Simulation summary

Crystal	Symmetry	Functional	Remark	Result	experiment
Sc2RhO5	C2/m	r2SCAN	the magnetic order is undecided	maximum atomic magnetic moment μ_max 0.55 Bohr magnetons; saturation magnetic polarisation Js 0.13 T; modulus of the electron spin polarization P(EF) 100 %	-
PdPt5	Cmmm	r2SCAN	-	maximum atomic magnetic moment μ_max 0.20 Bohr magnetons; saturation magnetic polarisation Js 0.13 T; modulus of the electron spin polarization P(EF) 16 %	-
FeCo6	R-3	r2SCAN	-	maximum atomic magnetic moment μ_max 2.88 Bohr magnetons; saturation magnetic polarisation Js 2.07 T; modulus of the electron spin polarization P(EF) 65 %; energy advantage of parallel spin alignment over the best alternative arrangement 177 meV per magnetic atom	-
V5O9	P1	r²SCAN+U	-	maximum atomic magnetic moment μ_max 1.39 Bohr magnetons; saturation magnetic polarisation Js 0.58 T; energy advantage of parallel spin alignment over the best alternative arrangement 8 meV per magnetic atom	-
Ni2CoSe4	C2/m	r2SCAN	-	maximum atomic magnetic moment μ_max 1.05 Bohr magnetons; saturation magnetic polarisation Js 0.00 T; modulus of the electron spin polarization P(EF) 0.00 %	-
chromium(III) sulfide	R-3c	r2SCAN	-	maximum atomic magnetic moment μ_max 2.79 Bohr magnetons; saturation magnetic polarisation Js 0.82 T; energy advantage of parallel spin alignment over the best alternative arrangement 24 meV per magnetic atom	Cr2S3 (β, R-3): ordered moment 1.36 μB (for Cr, 4.2 K, Cr II site)
Ba3MoOSe4	Cm	r2SCAN	-	maximum atomic magnetic moment μ_max 1.87 Bohr magnetons; saturation magnetic polarisation Js 0.00 T	-
AgCrSnSe2S2	Imm2	r2SCAN	-	maximum atomic magnetic moment μ_max 2.81 Bohr magnetons; saturation magnetic polarisation Js 0.00 T; energy advantage of parallel spin alignment over the best alternative arrangement -15 meV per magnetic atom	-
Mn7GeN2	P4/mmm	r2SCAN	-	maximum atomic magnetic moment μ_max 4.07 Bohr magnetons; saturation magnetic polarisation Js 0.24 T; modulus of the electron spin polarization P(EF) 18 %; energy advantage of parallel spin alignment over the best alternative arrangement -120 meV per magnetic atom	-
Mn2GaCr3Se8	R-3m	r2SCAN	-	maximum atomic magnetic moment μ_max 4.22 Bohr magnetons; saturation magnetic polarisation Js 0.00 T; energy advantage of parallel spin alignment over the best alternative arrangement -3 meV per magnetic atom	-
layered Li2MnO3	C2/m	r²SCAN+U	the magnetic order is undecided	maximum atomic magnetic moment μ_max 2.61 Bohr magnetons; saturation magnetic polarisation Js 0.00 T; energy advantage of parallel spin alignment over the best alternative arrangement 0.0 meV per magnetic atom	ordered moment 2.296 μB (single crystal, for Mn, 10 K, single-crystal neutron diffraction)
In7OsAs8S32	C2	r2SCAN	the magnetic order is undecided	maximum atomic magnetic moment μ_max 0.32 Bohr magnetons; saturation magnetic polarisation Js 0.01 T; energy advantage of parallel spin alignment over the best alternative arrangement 0.0 meV per magnetic atom	-